PBE0 run on zirconium tin fluoride ZrSnF6 (No. 13) finished: calculated E_gap = 5.70 eV
r2SCAN+rVV10 run on bismuth gallium selenide BiGaSe3 (No. 40) finished: E_hull = 35 meV atom⁻¹, cohesion energy = 3.27 eV/atom, mass per unit volume = 5.92 g/cm^3, ΔHf (incl. SOC) = -0.474 eV/atom
r2SCAN+rVV10 run on barium tin telluride BaSn4Te5 (No. 71) finished: electron m* (∥ b) = 0.054 m₀, effective electron mass in the a direction = 0.58 m₀, effective electron mass in the c direction = 1.0 m₀
r²SCAN run on K6SbF12 (No. 148) finished: formation energy from the elements = -2.66 eV/atom
r2SCAN's bands fitted to HSE06's (with spin-orbit coupling) run on Te8S (No. 5), temperature: 900, bands: hse06, carriers: electrons, doping: 19 finished: HSE06+SOC band gap of the bands used = 1.10 eV
r2SCAN+DMFT at 600 K with a fixed double counting run on Ni-Pd-Ag compound NiPd2Ag (No. 123), double counting: fixed, bands: r2scan, kelvin: 600 finished: magnetic-ion share of the DMFT DOS at the gap edge where that share is smaller (0 if gapless or if a wide band sets the gap) = 0.00 %
r2SCAN+rVV10 run on gold niobium selenide AuNbSe4 (No. 14) finished: formation energy from the elements = -0.54 eV/atom
HSE run on Ba5Ta4O15 (P-3m1) finished: atomic volume = 14.3 Å3/atom; vs experiment: volume 14.23 Å³/atom (diffraction)
r²SCAN run on MgRuBi (I4/mmm) finished: density of states at the Fermi energy including spin-orbit interaction = 0.46 per eV per atom
MACE-MPA-0 (machine-learned potential) run on tantalum molybdenum nitride TaMoN2 (No. 51) finished: Voigt–Reuss–Hill shear modulus = 171.9 GPa, modulus of elasticity (Hill average) = 452.7 GPa, polycrystalline Poisson's ratio ν (Hill average) = 0.317, longitudinal sound velocity vl (polycrystalline) = 7.312 km s⁻¹, transverse elastic wave velocity in the polycrystal = 3.784 km s⁻¹, Debye characteristic temperature from elastic data = 575.1 K
GGA-PBEsol run on AuBiOTe (No. 129) finished: calculated E_gap = 0.00 eV
r²SCAN run on Sc-Mo compound ScMo3 (No. 71) finished: (ρλ)_max (worst transport axis) = 10.6 ×10⁻¹⁶ Ω m²
r2SCAN with HSE06 band edges run on geikielite (MgTiO3) (No. 148), hydrogen interstitial defect finished: emission FWHM at room temperature for hole capture in charge state 0 = 0.68 eV
r²SCAN run on Ti-Nb-Ru compound TiNb2Ru (No. 216), at 9 GPa finished: atomic volume = 15.5 Å3/atom
r²SCAN run on Nb-Cu compound Nb5Cu (No. 65) finished: interband ε2 at 3 eV = 18, interband ε2 at 5 eV = 14
r2SCAN+rVV10 with HSE06 band edges run on 2H-WSe2 (No. 194), indium on the tungsten site, in the growth that favours it most (remark: further charges may be stable) finished: formation energy (charge +1, Fermi level at VBM) = 3.83 eV, formation energy (charge 0, Fermi level at VBM) = 3.69 eV, formation energy (charge -1, Fermi level at VBM) = 4.30 eV
r2SCAN+rVV10 run on BiF5 (C2/c) finished: single-crystal elastic constant C11 = 41.9 GPa, single-crystal elastic constant C12 = 8.1 GPa, single-crystal elastic constant C13 = 19.6 GPa, single-crystal elastic constant C22 = 32.5 GPa, single-crystal elastic constant C23 = 7.1 GPa, single-crystal elastic constant C33 = 82.2 GPa
r2SCAN+rVV10 run on Sr-Sn-Bi compound Sr4Sn2Bi5 (No. 10) finished: lightness (L*) = 76, a* (CIELAB colour) = -1, CIELAB yellow-blue coordinate b* = 3, CIELAB chroma = 3
r²SCAN run on BaSi2O5 (No. 62) finished: calculated E_gap = 5.50 eV
r2SCAN+U run on MnB2S4O16 (P21/c) finished: B quadrupolar coupling constant CQ (absolute value) = 0.362 MHz, position of the highest-frequency peak in the boron NQR spectrum = 0.187 MHz
r2SCAN+SOC run on Y-Pt-Ag compound YPtAg (No. 63) finished: electronic DOS in a window of about ±0.2 eV centered on the Fermi energy = 0.400 states/eV per atom
r²SCAN run on La-Zn-Ga compound LaZn3Ga3 (No. 11) finished: lightness (L*) = 84, a* (CIELAB colour) = 0.00, CIELAB yellow-blue coordinate b* = 0.00, CIELAB chroma = 0.00
r2SCAN + SOC run on Zr-Fe-Co compound Zr3Fe7Co2 (No. 166) finished: magnetocrystalline anisotropy K = -0.49 MJ/m³, magnetic anisotropy ΔE = -0.057 meV per magnetic atom, spin magnetization μ₀M = 1.17 T
r²SCAN run on La-Ir-Sn compound LaIrSn (No. 189) finished: occupation n_5d per La atom = 2.2, band center ε_5d − EF of occupied La states = -2.59 eV, occupation n_4f per La atom = 0.2, band center ε_4f − EF of occupied La states = -1.74 eV, occupation n_5d per Ir atom = 8.1, band center ε_5d − EF of occupied Ir states = -2.34 eV
r²SCAN run on gallium aluminum nitride GaAl2N3 (No. 8), (101) face, terminated by Ga2AlN3 over Al3N3, from the bulk band edges finished: surface electron affinity (EA) = 2.26 eV
r²SCAN run on yttrium scandium zinc carbide Y4Sc2Zn3C3 (No. 15) finished: average Bader volume per Y atom = 16.8 Å3, average Bader volume per Sc atom = 11.0 Å3, average Bader volume per Zn atom = 28.3 Å3, average Bader volume per C atom = 19.3 Å3
Boltzmann equation in r2SCAN run on zinc aluminum oxide ZnAl10O16 (No. 160) finished: relative coherence contribution to the lattice thermal conductivity at room temperature (BTE, r2SCAN) = 6.38 %, max/min LTC anisotropy at room temperature (DFT-r2SCAN + BTE) = 1.01, minimum principal component of κph(300 K) from the BTE at the r²SCAN level = 21.96 W m-1 K-1, ⟨Γ/ω⟩ (phonon BTE, r2SCAN, 300 K) = 0.78 %, average κL at room temperature (BTE, r2SCAN) = 22.01 W m-1 K-1, r2SCAN orientationally averaged lattice thermal conductivity κ_lat for 20 nm grains at room temperature = 5.37 W m-1 K-1
r²SCAN run on YScPt4Al2 (P-6m2) finished: single-crystal elastic constant C11 = 227 GPa, single-crystal elastic constant C12 = 133 GPa, single-crystal elastic constant C13 = 104 GPa, single-crystal elastic constant C33 = 205 GPa, single-crystal elastic constant C44 = 54.3 GPa
r2SCAN + SOC run on mercury uranium oxide HgUO4 (No. 65) finished: spin-orbit-induced spin splitting in the valence band = 0.00 meV, spin-splitting coefficient αVB = 0.00 eV Å, energy separation of the spin-split conduction bands = 0.00 meV, coefficient α of the linear-in-k spin splitting in the conduction band = 0.00 eV Å
r2SCAN+rVV10 run on bilayer PdSeO3 (remark: this method failed a lab check: normal stiffness) finished: out-of-plane interlayer force constant per unit area = 93.3 GPa/nm
r2SCAN with HSE06 band edges run on rutile TiO2 (P42/mnm), interstitial As (remark: further charges may be stable) finished: number of unpaired electrons in the +5 charge state = 0.00, number of unpaired electrons in the +1 charge state = 0.00, number of unpaired electrons in the 0 charge state = 1
HSE run on KBaRhH6 (F-43m) finished: calculated smallest valence-to-conduction band separation at the same k-point = 4.32 eV, calculated electronic band gap Eg with SOC included = 4.29 eV, calculated lowest direct bandgap including spin-orbit interaction = 4.32 eV